Calculated properties

LiNiPO4 (Pnma) | rVV10 | a 10.111 angstrom | b lattice parameter 5.904 angstrom | c lattice constant 4.719 angstrom [lab value: a = 10.032, b = 5.852, c = 4.678 Å (olivine, powder XRD, on the paper's own axes)]
La2Zn3Ga4Sn (C222), Al substituting for Ga (site 2 of 3), 1 in 12 | r2SCAN | a 6.200 angstrom | b lattice parameter 6.206 angstrom | c lattice constant 10.72 angstrom | mean distance between the dopant and its 4 nearest neighbours 2.573 angstrom | lattice volume change on a per-atom basis 0.062 %
α-germanium telluride (R3m, No. 160) | r2SCAN | a 4.187 angstrom | c lattice constant 11.06 angstrom [lab value: a = 4.173, c = 10.691 Å (300 K, diffraction)]
ordered HgSn0.5Si0.5P2 (C2, No. 5) | r2SCAN | a 8.178 angstrom | b lattice parameter 11.11 angstrom | c lattice constant 5.784 angstrom | density ρ 6.003 g/cc | mean distance to the closest neighbouring atom 2.368 angstrom
TiS2 (I41/amd), Au substituting for Ti, 1 in 8 | PBEsol | a 6.836 angstrom | c lattice constant 9.686 angstrom | mean distance between the dopant and its 6 nearest neighbours 2.455 angstrom | lattice volume change on a per-atom basis 1.962 %
cubic spinel cadmium indate | PBEsol | a 9.191 angstrom [lab value: a = 9.115 Å (spinel)]
cesium terbium cadmium selenide (CsTbCdSe3) (Cmcm, No. 63) | RPBE | a 4.384 angstrom | b lattice parameter 16.932 angstrom | c lattice constant 11.425 angstrom [lab value: a = 4.261, b = 15.832, c = 11.11 Å (153 K, diffraction, on the paper's own axes)]
Co2PtPd (P4/mmm), spins ferromagnetic | PBEsol | a 2.645 angstrom | c lattice constant 14.64 angstrom | density ρ 13.60 g/cc | mean distance to the closest neighbouring atom 2.612 angstrom
Ag6SnSO8 (I4_1/amd, No. 141), -1% (110) biaxial strain | r2SCAN | a 7.090 angstrom | c lattice constant 18.39 angstrom | density ρ 6.653 g/cc | mean distance to the closest neighbouring atom 1.913 angstrom | minimum first-shell distance around S 1.483 angstrom | maximum first-shell bond length around sulfur 1.483 angstrom
silver tricyanomethanide (Ima2, No. 46), Cu replacing Ag, site fraction 1/4 | r²SCAN+D3(BJ) | a 7.762 angstrom | b lattice parameter 9.812 angstrom | c lattice constant 6.135 angstrom | mean distance between the dopant and its 3 nearest neighbours 1.877 angstrom | lattice volume change on a per-atom basis -2.662 %
ferric arsenate (C2, No. 5), Co replacing Fe, site fraction 1/4 | PBEsol | a 7.366 angstrom | b lattice parameter 7.889 angstrom | c lattice constant 5.208 angstrom | mean distance between the dopant and its 4 nearest neighbours 1.835 angstrom | lattice volume change on a per-atom basis -2.330 %
Pt-Ag compound PtAg5 (P-62m, No. 189) | r2SCAN | a 4.978 angstrom | c lattice constant 4.720 angstrom | density ρ 12.04 g/cc | mean distance to the closest neighbouring atom 2.848 angstrom | minimum nearest-neighbour distance for Pt 2.868 angstrom
Cu3AsS4 (P-43m, No. 215), B replacing Cu, site fraction 1/12 | r2SCAN | a 5.253 angstrom | mean distance between the dopant and its 4 nearest neighbours 1.906 angstrom | lattice volume change on a per-atom basis -0.274 %
V3Mo5 (Im-3m) | r2SCAN | a 6.174 angstrom | density ρ 8.925 g/cc | mean distance to the closest neighbouring atom 2.674 angstrom
CaInSi (P63/mmc), at 2 GPa | r2SCAN | a 4.745 angstrom | c lattice constant 6.804 angstrom | density ρ 4.580 g/cc | mean distance to the closest neighbouring atom 2.901 angstrom | avg. NN distance at the Si site (3 neighbors) 2.740 angstrom
zirconium germanate (Cmmm, No. 65) | PBEsol | a 6.537 angstrom | b lattice parameter 6.679 angstrom | c lattice constant 3.060 angstrom | density ρ 5.664 g/cc | mean distance to the closest neighbouring atom 1.942 angstrom